Computed values

| formula | symmetry | system | method | volume at 300 K by SCPH in a learned potential [Å³ per atom] | measured |
|---|---|---|---|---|---|
| B3 Bi1 Cd4 O10 | Cm, No. 8 | temperature: 300 | PET-MAD, anharmonic (SCPH), at 300 K, on a structure that the potential relaxed and DFT didn't | 12.37 | volume 12.21 Å³/atom (293 K, diffraction) |